DFT results

At the r2SCAN level, CuTaO3 [R-3] shows a field gradient Vzz (Cu) of 4.33 ×10²¹ V/m², a field gradient's asymmetry (Cu) of 0.00, a quadrupole coupling size (Cu) of 23.0 MHz, a highest NQR line (Cu) of 11.5 MHz, a field gradient Vzz (Ta) of 16.2 ×10²¹ V/m² and a field gradient's asymmetry (Ta) of 0.00. According to r2SCAN, U3Hf2ZrN6 [C2/m] has a volume of 13.2 Å³/atom. According to r2SCAN+DMFT at 600 K with a fixed double counting, paramagnetic, Ti10Si3As3 [P-62m] has a paramagnet's gap by DMFT of 0.0 eV, a mass enhancement by DMFT of 1.20, an electronic heat capacity coefficient γ by DMFT, per formula unit of 27.3 mJ/(mol K²), a largest instantaneous local moment along one axis by DMFT of 1.61 μB and a paramagnet's largest lasting local moment along one axis by DMFT of 0.15 μB. According to r2SCAN+rVV10, telluronevskite (Bi3TeSe2) has a field gradient Vzz (Te) of 2.84 ×10²¹ V/m² and a field gradient's asymmetry (Te) of 0.00. According to r2SCAN+U, AlVW2O8 [P2/c] has an isochoric specific heat at 298 K of 0.374 J/(g K). According to r2SCAN+rVV10, InGa2AlAs4 [I-42m] has a computed band gap of 1.04 eV. At the DD-r2SCANH with spin-orbit coupling level, ZnAl2S4 [I-4] shows a computed band gap of 4.99 eV. Measurements on ZnAl2S4 (Fd-3m) find a band gap of 3.5 eV (single crystal, 300 K, optical absorption edge). At the r2SCAN level, IrAl4Ge [I41/amd] shows an electron phonon coupling lambda of 0.38, a three lowest branches share of lambda of 19 %, a superconducting temperature of 0.25 K, a superconducting temperature anisotropic of 0.26 K, a superconducting temperature by McMillan's formula of 0.30 K and a superconducting temperature by Allen and Dynes formula of 0.31 K. At the r2SCAN level, BaSbO3 [R-3] shows a field gradient Vzz (Ba) of 1.32 ×10²¹ V/m², a field gradient's asymmetry (Ba) of 0.00, a quadrupole coupling size (Ba) of 7.53 MHz, a highest NQR line (Ba) of 3.76 MHz, a field gradient Vzz (O) of 9.98 ×10²¹ V/m² and a field gradient's asymmetry (O) of 0.02. At the r2SCAN+rVV10 shifted to the HSE06 gap level, TlInGa2I4 [P2/m] shows a refractive index at long wavelengths of 2.70, an electronic permittivity of 7.29, a refractive index at 589 nm of 3.12, a birefringence at long wavelengths of 0.023, a birefringence at 589 nm of 0.028 and an onset of direct absorption at 1 per μm of 1.92 eV. At the HISS level, InBiO4 [Cmmm] (+1.5% biaxial strain in the (001) plane) shows a computed smallest direct gap of 2.068 eV, an energy relative to the unstrained cell of 4.867 meV/atom and a mean in-plane stress, positive in tension of 3.960 GPa. According to HSE06, CsLaCuCl6 [C2] has a computed band gap of 3.07 eV. According to r2SCAN, Ba7Ag(BO3)6 [P-1] has an elastic constant (C11) of 92.8 GPa, an elastic constant (C12) of 39.8 GPa, an elastic constant (C13) of 53.0 GPa, an elastic constant (C22) of 102 GPa, an elastic constant (C23) of 49.6 GPa and an elastic constant (C33) of 88.9 GPa. According to r2SCAN, Ru2IrGa3 [P4/mmm] has an electrons per atom (filled shells, Ga 4p) of 2.0 and a band centre from the Fermi level (filled shells, Ga 4p) of -4.35 eV. According to r2SCAN+rVV10, amorphous Hf37Al33Sc30 oxide (remark: a learned potential made the glass) has an electronic dielectric constant of 3.91 and a static dielectric constant of 16.1. According to r2SCAN + SOC, SrAg2HgBr6 [R3] has a valence spin splitting of 0.00 meV, a valence spin splitting coefficient α of 0.10 eV Å and a conduction spin splitting of 0.00 meV.